Experimental results

As measured, LaAlO3 (R-3c, relative to liquid water, for O) is found to have an NMR chemical shift of 170.2 ppm.